Simulation summary

compound & space group & case & functional & remark & result & observed \\
\hline
GaYN2 & P-4m2, tetragonal & - & PET-OMAD-S (machine-learned potential) & - & bulk modulus B 136 GPa & - \\
Cs2Pt3O4 & Fmmm & - & HSE06 & - & calculated Eg (direct) 2.90 eV; ρ_calc 7.99 g/cm^3 & - \\
TiS2 & P-3m1, trigonal & 2D sheet, 1 layer & PBE+D3(BJ) & - & energy of cleavage 0.53 J m⁻² & - \\
Ti2Al3Na2O9 & Cm, monoclinic & - & r2SCAN & - & ρ_calc 3.23 g/cm^3; decomposition energy (negative if stable) 66 meV/atom; cohesive energy Ec 5.99 eV per atom & - \\
D022 Al3Ta & I4/mmm, tetragonal & at 9 GPa & PET-MAD-S 1.6 (machine-learned potential) & - & average volume per atom 14.7 Å^3/atom & Al3Ta (I4/mmm) at ambient pressure: volume = 15.75 Å³/atom (293 K, diffraction) \\
AlNb2Ti & P4/mmm, tetragonal & - & r2SCAN & - & ρλ figure of merit for c-axis transport 10.18 10⁻¹⁶ Ω m² & - \\
W2BaO7 & P-6m2, hexagonal & - & HSE06 & - & net spin moment 0.00 Bohr magnetons per atom & - \\
CdSb2 & Pna2_1, orthorhombic & - & PET-OMat-S (machine-learned potential) & - & frequency of the lowest Γ-point optical mode (negative values denote imaginary frequencies) 27.37 1/cm & - \\
CsHS2O7 & P-1, triclinic & - & r2SCAN & - & average volume per atom 16.1 Å^3/atom & - \\
tetragonal perovskite TiBaO3 & - & +1% biaxial strain in the (110) plane & rigid-ion Morse (force field) & - & frequency of the lowest Γ-point optical mode (negative values denote imaginary frequencies) 182.9 1/cm & - \\
SnNiH3 & Cmcm, orthorhombic & - & LDA & - & average volume per atom 10.7 Å^3/atom & - \\
GeSiN2O & Cc & - & PBE & - & formation energy per atom -1.03 eV per atom & - \\
calcite-type CdCO3 & - & - & PBEsol & - & polycrystalline shear modulus in the Voigt-Reuss-Hill approximation 35.05 GPa; E_VRH 94.44 GPa; single-crystal elastic constant C11 189.5 GPa; single-crystal elastic constant C12 99.20 GPa; single-crystal elastic constant C13 78.89 GPa & - \\
Pt4ThGe12 & Im-3, cubic & - & PBEsol, quasi-harmonic to first order & - & direction-averaged linear CTE at 300 K from PBEsol 9.7 ppm/K; PBEsol mean coefficient of linear thermal expansion (CLTE) between 300 and 1000 K 10.1 ppm/K; mode-averaged Grüneisen parameter at 300 K calculated with the PBEsol functional 1.68; isochoric thermal pressure coefficient at 300 K calculated with the PBEsol functional 3.58 MPa/K & - \\
Al2ZnTa & I4/mmm, tetragonal & - & r2SCAN & - & net spin moment 0.00 Bohr magnetons per atom & - \\
LaVO4 & P3121 & - & HSE06 & - & calculated energy band gap 5.02 eV & LaVO4 (P21/c): optical gap = 3.4 eV (roughly, from a Tauc plot that assumes an indirect gap, at room temperature, by diffuse reflectance, on a polycrystal) \\
antifluorite Na2S & Fm-3m, cubic & - & PBE+D3 & - & hole effective mass (harmonic mean over directions) 0.988 m_0 & - \\
antifluorite K2O & - & - & r2SCAN & - & formation energy per atom -1.17 eV per atom & formation enthalpy = -361.5 kJ/mol (298 K) \\
IrCuAl2 & P4/mmm & - & r2SCAN & - & bulk modulus B 184 GPa & - \\
Mg4Yb3Er2 & I4mm, tetragonal & - & PBE & - & formation energy per atom -0.06 eV per atom & - \\
ordered Ba0.5Sr0.5ZrO3 & Fm-3m, cubic & - & rigid-ion Morse (force field) & - & polycrystalline shear modulus in the Voigt-Reuss-Hill approximation 102.8 GPa; E_VRH 259.2 GPa; single-crystal elastic constant C11 387.6 GPa; single-crystal elastic constant C12 77.61 GPa; single-crystal elastic constant C44 77.60 GPa; Poisson's ratio (Voigt–Reuss–Hill average) 0.261 & - \\
ScN & R-3m, rhombohedral & oxygen-for-nitrogen substitution, under +2% of biaxial strain in the (111) plane, 25% O & LDA & - & calculated E_LUMO − E_HOMO 0.000 eV & - \\
BaTeO3 & R3m & - & r2SCAN & - & electronic contribution to the dielectric constant 4.47; frequency of the lowest Γ-point optical mode 9 1/cm; ω_max(Γ) with LO–TO splitting 702 1/cm; average frequency of the IR-active modes 84 1/cm & - \\
MoW2S6 & Cm, monoclinic & - & PBE+D3(BJ) & - & average volume per atom 17.3 Å^3/atom & - \\
Nb2TaC3 & P-3m1, trigonal & - & r2SCAN & - & in-plane ρλ product 8.063 10⁻¹⁶ Ω m²; ρλ figure of merit for c-axis transport 8.343 10⁻¹⁶ Ω m²; Poisson's ratio (Voigt–Reuss–Hill average) 0.224; vL (polycrystal) 7.820 km/s; aggregate shear-wave velocity VS 4.663 km/s; elastic Debye temperature θD 686.7 K & - \\
HfZrN2I2 & Pmm2 & - & r2SCAN+D4 & or more & electron effective mass in the heaviest direction 50 m_0 & - \\
AuCu & P-6m2 & (11-20) surface, 8.6 Å film & PBEsol+D3(BJ) & - & calculated energy band gap 0.00 eV & - \\
Mn5Mg2O12 & P2/m, monoclinic & - & r2SCAN+U & - & ρ_calc 4.10 g/cm^3; decomposition energy (negative if stable) 63 meV/atom & - \\
cubic ZrO2 & Fm-3m, cubic & - & rigid-ion Morse (force field) & - & polycrystalline shear modulus in the Voigt-Reuss-Hill approximation 161.8 GPa; E_VRH 412.1 GPa; relative total energy (P21/c phase taken as zero) 12.64 meV/atom; Poisson's ratio (Voigt–Reuss–Hill average) 0.273; vL (polycrystal) 9.151 km/s; aggregate shear-wave velocity VS 5.111 km/s & Young's modulus = 210 GPa (cubic), Poisson's ratio = 0.31 (cubic, 298 K); ZrO2 (phase not stated): shear modulus = 95 GPa (ceramic, 298 K, dense, CaO-stabilised), longitudinal speed of sound = 7020 m/s, or 7.02 km/s (ceramic, sample density 5.70 g/cm3), transverse speed of sound = 3660 m/s (ceramic, sample density 5.70 g/cm3) \\
SnCsBr3 & I4/mcm, tetragonal & - & r2SCAN+rVV10 & - & average volume per atom 38.0 Å^3/atom & - \\
CoTiGe & F-43m, cubic & - & r2SCAN & the magnetic order is undecided & highest magnetic moment on any atom 0.45 μ_B; μ_0M_s 0.26 T; spin polarization ratio at the Fermi energy (absolute value) 89 %; energetic preference for ferromagnetism over the lowest-lying alternative ordering 3 meV per magnetic atom & - \\
Sn2InRhBa & I4mm, tetragonal & - & r2SCAN & - & hyperbolic bandwidth 0.00 eV; metric chroma (C*) 12; L* 72; a* (+ red, − green) 11; yellowness (b*) 0.00; smallest eigenvalue of the plasma frequency tensor 3.97 eV & - \\